Experimental results

## Zn4Si2H4O10 (orthorhombic hemimorphite, Imm2, Z = 2, single crystal, single-crystal X-ray diffraction)
Measured results
conventional cell volume: 459.3 Å³, or 11.48 Å³ per atom

## NaAuSe2 (P21/c, Z = 4, diffraction)
Measured results
conventional cell volume: 379.8 Å³, or 23.74 Å³ per atom